We ran r2SCAN+U on SrVSiO5 (C2/c, No. 15) and found that its elastic stiffness constant C11 is 243 GPa, its elastic stiffness constant C12 is 74.6 GPa, its elastic stiffness constant C13 is 72.4 GPa, its elastic stiffness constant C22 is 328 GPa, its elastic stiffness constant C23 is 89.9 GPa and its elastic stiffness constant C33 is 275 GPa.
We ran r2SCAN on SrGeV2O8 (C2/m, No. 12) and found that its average electron effective mass is 3.30 mₑ.
We ran r2SCAN on the Ca-Rh-Zn compound Ca3Rh3Zn (Cmcm, No. 63) and found that its R at λ = 450 nm is 52 %, its R at λ = 550 nm is 53 %, its R at λ = 633 nm is 54 % and its R at λ = 650 nm is 55 %.
When SrLa2Se4 (Fd-3m) is calculated with r2SCAN+rVV10, the average atomic basin volume of strontium from Bader analysis is 23.4 Å^3, the average atomic basin volume of lanthanum from Bader analysis is 22.4 Å^3 and the average atomic basin volume of selenium from Bader analysis is 44.7 Å^3.
When melt-quenched amorphous hafnium silicon oxynitride (Hf0.75Si0.25O0.898N0.735) is calculated with r2SCAN with HSE06's shift (remark: a learned potential made the glass), the computed Eg (Tauc) is 3.579 eV and the n(633 nm) is 2.277.
We ran r2SCAN on copper manganese chromium selenide (Cu3MnCr8Se16) (R3m, No. 160) and found that its Se 4p PDOS per atom integrated over occupied states is 4.6 and its barycentre of the filled part of the Se 4p band referenced to the Fermi energy is -3.07 eV.
When lanthanum tristannide (LaSn3) (R-3m, No. 166) (spin-orbit: if heavy) is calculated with Eliashberg theory (on r2SCAN's linear response, with PBEsol's spin-orbit correction), the intrinsic coherence length ξ0 (r²SCAN, SOC-corrected where applicable) is 154 nm, the relative spread of the superconducting gap over the Fermi surface (r2SCAN, with any SOC correction) is 17 % and the electron–phonon coupling constant times mean square phonon energy (r2SCAN, including any spin–orbit correction) is 70 meV².
We ran rVV10 on a sheet of MgV2Cl6 (C2/m) (1 layer) (remark: not the ground state; doubtful) and found that its average electron effective mass is 1.17 mₑ.
We ran r2SCAN on Cu2InBSe4 (I-42m, No. 121) and found that its volume is 20 Å^3/atom.
We ran r2SCAN+rVV10 on a neutral vacant Cs site in Cs2SnSe2S (C2/m, No. 12) (Wyckoff position 4i (0.3, 0, 0.18), Cs-rich limit) and found that its formation enthalpy is 4.3 eV.
We ran HSE06 on tetragonal NaTaO3 (P4/mbm) and found that its heat of formation is -2.7 eV per atom. As measured, NaTaO3 (orthorhombic perovskite, Pnma) has a formation enthalpy of -1378 kJ/mol (powder, 298 K, oxide melt solution calorimetry with thermochemical cycle).
We ran MACE-MPA-0 (machine-learned potential) on Ca4IrRhAg2N2 (I4/mmm, No. 139) and found that its Hill shear modulus is 34.53 GPa, its Young's modulus (Voigt–Reuss–Hill average) is 88.72 GPa, its frequency of the highest optical mode at Γ in the computed cell is 693.1 cm^-1, its enthalpy of mixing ΔH_mix from the P4/mmm end members Ca2RhAgN and Ca2IrAgN is -8.581 meV/atom, its νH is 0.285 and its polycrystalline longitudinal sound velocity is 4.385 km/s.
We ran HISS on In4Ga2As3Sb3 (P3m1) (-0.5% uniaxial strain along [1-100]) and found that its volume is 29 Å^3/atom.
When Fm-3m SrF2(111) on P42/nmc ZrO2(100), fit 2 is calculated with r2SCAN+rVV10, the ideal work of separation (W_sep) is 1.27 J/m2, the d_min (film–substrate) is 2.16 angstrom and the interface dipole is -0.390 eV.
When silver fluoride (Ag5F7) (P-1, No. 2) is calculated with r2SCAN, the volume is 14 Å^3/atom.
When orthorhombic BaPd(010)/CaFe2O4-type SrIn2O4(001) is calculated with r2SCAN+rVV10 (remark: this method failed a lab check: work of separation), the ideal work of separation (W_sep) is 1.11 J/m2.